Mg3Rh3Ga in Cmmm by DFT (r2SCAN) -> resistivity times mean free path along worst axis 18.5 ×10⁻¹⁶ Ω m²
C4H2N4S4 in C2/c by r2SCAN+rVV10 shifted to the HSE06 gap -> refractive index at long wavelengths 1.98, electronic permittivity 3.94, refractive index at 589 nm 2.04, birefringence at long wavelengths 0.267, birefringence at 589 nm 0.287, Abbe number 24
anticotunnite lithium oxide, +2.4% (001) biaxial strain by vdW-DF3-opt1 -> volume 7.9 Å³ per atom [observed: unstrained Li2O (Fm-3m): volume 8.22 Å³/atom (diffraction)]
Nb2TiGe2 in P4/mbm, #127 by DFT (r2SCAN) -> elastic constant (C11) 308 GPa, elastic constant (C12) 113 GPa, elastic constant (C13) 113 GPa, elastic constant (C33) 292 GPa, elastic constant (C44) 127 GPa, elastic constant (C66) 103 GPa
Al6Ca4O12Te in I-43m, #217 by DFT (r2SCAN) -> electrons per atom (filled shells, Al 3p) 0.7, band centre from the valence band top (filled shells, Al 3p) -3.90 eV, electrons per atom (filled shells, O 2p) 5.3, band centre from the valence band top (filled shells, O 2p) -3.00 eV, electrons per atom (filled shells, Te 5s) 1.8, band centre from the valence band top (filled shells, Te 5s) -8.57 eV
Sr4SbAsO in I4mm, #107, point defect Li_Sr, 4b position, fractional coordinates 0, 0.5, 0.16, optimal growth conditions for forming the defect by r2SCAN+rVV10 with HSE06 band edges (remark: further charges may be stable) -> formation energy with Fermi level in mid gap 0.46 eV
MnCu3S4 in P-43m, #215 by DFT (r2SCAN) -> bulk modulus 44 GPa
RhCo3Hf4 in R-3m, #166 by DFT (r2SCAN) -> nearest neighbours (Hf–Co) 2.72 Å, nearest neighbours (Hf–Rh) 2.78 Å
HgLaO6I in P312, #149 by MACE-MPA-0 (machine-learned potential) -> bulk modulus 96 GPa
GaPt2Mg2 in Immm, #71 by PET-MAD-S 1.6 (machine-learned potential) (remark: without LO-TO splitting) -> top optical phonon 296 cm⁻¹
Sr2EuRuO6 in P21/c by r2SCAN shifted to the HSE06 gap -> calculated onset above band gap 0.10 eV, onset of direct absorption at 10 per μm 2.62 eV, direct absorption at 589 nm 0.00 per μm, efficiency of an ideal solar cell 0.5 μm thick by direct absorption 11.6 %
Pd2NbTi in P4/mmm, #123 by DFT (r2SCAN) -> reflectance (450 nm) 48 %, reflectance (550 nm) 55 %, reflectance (633 nm) 65 %, reflectance (650 nm) 66 %
La3B4 in Immm, #71 by DFT (r2SCAN) (remark: metallic, and in good metals electrons carry most of the heat) -> bulk over shear modulus 1.95, longitudinal sound speed 4.37 km/s, transverse sound speed 2.41 km/s, mean sound speed 2.69 km/s, Debye temperature 296 K, minimum lattice thermal conductivity 0.70 W/(m K)
(113)-oriented BeOsGe surface in Fdd2, #43 by DFT (r2SCAN) (remark: may be polar) -> surface energy 2.13 J/m²
AgLaSi in I41md, #109 by PET-OMAD-S (machine-learned potential) (remark: without LO-TO splitting) -> top optical phonon 295 cm⁻¹
indium monosulfide in I4/mmm, #139 by r2SCAN with spin–orbit coupling (remark: The undoped crystal's own electrons and holes change the coefficient by 10 μV/K or more up to 10¹⁹ per cm³ at 600 K and up to 10²⁰ at 900 K, and the second set's often at heavier doping and lower temperature too. Those values, of which some even have their sign reversed, hang on the gap, and on giving electrons and holes the same relaxation time. r2SCAN usually makes a gap too narrow. HSE06 gives these bands a gap of 0.63 eV) -> undoped conductivity over relaxation time (a, 300 K) 0.0074 ×10¹⁸ per Ω m s, undoped conductivity over relaxation time (a, 600 K) 0.38 ×10¹⁸ per Ω m s, undoped conductivity over relaxation time (a, 900 K) 1.8 ×10¹⁸ per Ω m s, undoped conductivity over relaxation time (c, 300 K) 0.012 ×10¹⁸ per Ω m s, undoped conductivity over relaxation time (c, 600 K) 0.61 ×10¹⁸ per Ω m s, undoped conductivity over relaxation time (c, 900 K) 2.9 ×10¹⁸ per Ω m s
manganese aluminum in P4/nmm, #129 by DFT (r2SCAN) -> mean spins with what they induce (Mn) 3.01 μB
HfZn2O4 in Cc, #9 by DFT (r2SCAN) -> density 7.54 g/cm³, energy above competing phases 55 meV/atom, cohesive energy 5.46 eV/atom
Mn5Si3-type pentaniobium trisilicide by DFT-PBEsol -> net moment 0.00 μB per atom
NbFeIrGa in F-43m by DFT (r2SCAN) -> net moment 0.00 μB per atom
zinc-blende gallium arsenide, C_As-Be_Ga complex by hybrid DFT (HSE06) -> binding energy (positive if they attract) (Fermi level at the valence band's top) -0.56 eV, binding energy (positive if they attract) (Fermi level at mid-gap) -0.56 eV, binding energy (positive if they attract) (Fermi level at the conduction band's bottom) -0.56 eV, binding energy (positive if they attract) (between neutral defects) -0.56 eV
Pb3Zr5Si in P63/mcm, #193 by DFT (r2SCAN) -> states at the Fermi level per eV per atom of its element (Zr 4d) 0.88, states at the Fermi level per eV per atom of its element (Pb 6s) 0.010, states at the Fermi level per eV per atom of its element (Pb 6p) 0.12, states at the Fermi level per eV per atom of its element (Si 3p) 0.20
KLaIn2Cl6 in R3, S substituting for Cl (site 2 of 2), 1 in 18 by PET-OMat-S (machine-learned potential) -> substitution energy 2.27 eV
SnSe3 in P21/m, #11 by r2SCAN with spin–orbit coupling (remark: The undoped crystal's own electrons and holes change the coefficient by 10 μV/K or more up to 10²⁰ per cm³ at 300 K, up to 10²⁰ at 600 K and up to 10²¹ at 900 K, and the second set's often at heavier doping and lower temperature too. Those values hang on the overlap, and on giving electrons and holes the same relaxation time. r2SCAN can close a real gap. HSE06 gives these bands no gap) -> undoped conductivity over relaxation time (300 K) 41 ×10¹⁸ per Ω m s, undoped conductivity over relaxation time (600 K) 45 ×10¹⁸ per Ω m s, undoped conductivity over relaxation time (900 K) 52 ×10¹⁸ per Ω m s